Crystal & Symmetry & System & Method & Remark & Result & experimental value \\
\hline
LaMnSi & #129 & - & the RPA on formation and cohesion (on r2SCAN's orbitals) & from α-Mn & random-phase-approximation (RPA) formation energy -0.481 eV/atom & - \\
GaSb (gallium antimonide) & #10 & - & MACE-MPA-0 (machine-learned potential) & - & heat of formation 0.09 eV/atom & GaSb (F-43m): formation enthalpy -41.9 kJ/mol \\
Na$_{2}$SrThO$_{4}$ & #10 & - & r2SCAN + SOC & - & SOC-corrected r2SCAN band gap 3.88 eV & - \\
C14H18Ag2I4N2 & P-1 & - & r2SCAN+rVV10 & - & convex hull distance ΔE$_{hull}$ 146 meV per atom; atomization energy per atom 4.40 eV/atom; ρ$_{calc}$ 2.97 g/cc; ΔH$_{f}$ (incl. SOC) -0.109 eV/atom & - \\
MgO(100) on Si(100) & - & - & r2SCAN+rVV10 with HSE06 band edges & - & ΔE$_{v}$ (MgO relative to Si) -3.72 eV; ΔE$_{c}$ (MgO relative to Si) 1.86 eV & - \\
CaAu3Ga & Pa-3 & - & r²SCAN & - & cell volume per atom 19.4 A^3/atom & volume 18.77 Å³/atom (273 K, diffraction) \\
C$_{6}$H$_{10}$N$_{2}$O$_{2}$ & #2 & - & r2SCAN+rVV10 & - & average C Bader charge 0.63 e; average H Bader charge 0.14 e; average O Bader charge -1.27 e; average N Bader charge -1.32 e & - \\
C16H20O & P21 & - & r2SCAN+rVV10 & - & C$_{46}$ 1.3 GPa & - \\
Mg$_{2}$Au$_{4}$AlSn & #166 & 119Sn Mössbauer parameters & r²SCAN & - & δ$_{IS}$ (Sn, rel. to CaSnO$_{3}$ or SnO$_{2}$) 2.22 mm/s; Sn quadrupole splitting -0.52 mm/s; electric field gradient (EFG) V$_{zz}$ at tin nuclei 6.24 ×10²¹ V/m²; electric field gradient asymmetry η at the tin nucleus 0.00 & - \\
WP$_{4}$O$_{12}$ & #15 & - & r2SCAN+U & - & C$_{11}$ 170 GPa; C$_{12}$ 83.4 GPa; C$_{13}$ -1.8 GPa; C$_{22}$ 206 GPa; C$_{23}$ 9.6 GPa; C$_{33}$ 56.2 GPa & - \\
Ti5Cu6Al & Immm & -0.8% biaxial strain in the (010) plane & PBEsol+DMFT & - & calculated VBM–CBM gap 0.00 eV & - \\
RhTeBr & - & S$_\text{Br}$ in a sheet, 1 out of 12 & mTASK & - & M$_{tot}$ per cell 1 μ_B; max. atomic spin moment m$_{s}$ 0.274 μ_B & - \\
V$_{8}$Pt & #139 & - & HSEsol & - & calculated VBM–CBM gap 0.00 eV & - \\
Ge (germanium) & - & (110) slab, terminated by Ge over Ge, from the bulk band edges & r²SCAN & - & surface IP 4.72 eV & Ge (Fd-3m): surface ionisation energy 4.8 eV (photoelectric threshold) \\
amorphous B63H18N12C7 at 1.759 g/cm³ & - & - & r2SCAN+rVV10 & a learned potential made the glass; this method failed its lab check; its conductivities tend to be low & diffuson thermal conductivity (Allen-Feldman) at 300 K 0.998 W/(m·K); coefficient of thermal diffusivity at 300 K 0.511 mm²/s & - \\
Nb2Ni3S8 & Pbam & - & r²SCAN & - & convex hull distance ΔE$_{hull}$ 0.0 meV per atom; atomization energy per atom 4.74 eV/atom; ρ$_{calc}$ 4.18 g/cc & - \\
Er$_{2}$B$_{3}$C$_{2}$ & #65 & - & HISS & - & mean density of states in a window of roughly ±0.4 eV centred on E$_{F}$ 0.211 states/eV per atom; spin polarization near E$_{F}$ 6.07 %; max. atomic spin moment m$_{s}$ 3.009 μ_B & - \\
KBePO$_{4}$ (potassium beryllium phosphate) & #33 & V$_\text{O}$, Wyckoff position 4a at (0.01, 0.59, 0.01), chemical potentials most favourable to the defect & r2SCAN with HSE06 band edges & further charges may be stable; From another starting structure this defect rearranged the whole cell, so a lower form exists, its energies are upper limits, and its levels may be wrong & defect formation enthalpy with the Fermi energy at midgap 1.26 eV & - \\
ordered BeSe$_{0.5}$S$_{0.5}$ & #122 & electron transport & r2SCAN + SOC & - & maximum S²σ/τ at 300 K 8.7 ×10¹⁰ W/(m K² s); maximum S²σ/τ at 600 K 24 ×10¹⁰ W/(m K² s); maximum S²σ/τ at 900 K 42 ×10¹⁰ W/(m K² s) & - \\
inverse spinel zinc orthostannate & #74 & - & HSE & - & calculated VBM–CBM gap 2.82 eV & - \\
MnGa$_{4}$ & #229 & - & r²SCAN & - & Drude plasma energy ħΩ_p 4.16 eV; √⟨v_F²⟩ 7.20 ×10⁵ m/s; ρ·λ 20.6 ×10⁻¹⁶ Ω m² & - \\
ordered Ba$_{0.5}$Sr$_{0.5}$AgSb & #164 & Sn$_\text{Sb}$, 1 out of 8 & mBEEF & doubtful: it includes the strain energy of another functional's geometry & substitutional energy 0.96 eV & - \\
Ag2CuGeSe4 & I-4 & - & r²SCAN & - & absorptive part of the interband relative permittivity at 3 eV 3.5; absorptive part of the interband relative permittivity at 5 eV 6.9 & - \\
ordered Ba$_{0.5}$Ca$_{0.5}$O & #62 & N$_\text{O}$, 4c site (0.22, 0.25, 0.48) & HSE & - & (3+/2+) thermodynamic transition level above the valence band edge 0.69 eV; (3+/2+) thermodynamic transition level below the conduction band edge 3.58 eV; (0/−) thermodynamic transition level above the valence band edge 2.15 eV; (0/−) thermodynamic transition level below the conduction band edge 2.12 eV & - \\